Computed values

hexagonal YRh3B2 (P6/mmm, no. 191) by PET-MAD-S 1.6 (machine-learned potential) (remark: without LO-TO splitting) => ω_max(Γ) 583 cm-1
tetragonal Ti4Fe (I4/m, no. 87), under biaxial strain of -0.8% in the (001) plane by r2SCAN meta-GGA (remark: without LO-TO splitting) => ω_max(Γ) 288 cm-1
zeta-Nb2O5 by r2SCAN meta-GGA (remark: without LO-TO splitting) => ω_max(Γ) 936 cm-1; vs experiment: highest zone-centre phonon 935 cm⁻¹ (B, 298 K)
orthorhombic AgAu4I3Br2 (C2221, no. 20) by HSEsol (remark: without LO-TO splitting) => ω_max(Γ) 232 cm-1
orthorhombic V2O5 (Pmmn, no. 59), under biaxial strain of -1% in the (001) plane by DFT (PBEsol) (remark: without LO-TO splitting) => ω_max(Γ) 1046 cm-1; vs experiment: unstrained V2O5 (layered V2O5 (PDF 41-1426), Pmmn): highest zone-centre phonon 996 cm⁻¹ (powder, operando Raman spectroscopy)
InB4NAs4 (R3m), +2.4% biaxial strain in the (10-10) plane by GFN1-xTB (tight binding) (remark: without LO-TO splitting) => ω_max(Γ) 830 cm-1
NaSnN (P63mc) by rev-vdW-DF2 (remark: without LO-TO splitting) => ω_max(Γ) 512 cm-1
SrRu2S4O2 (C2), +2% biaxial strain in the (001) plane by r2SCAN meta-GGA (remark: without LO-TO splitting) => ω_max(Γ) 519 cm-1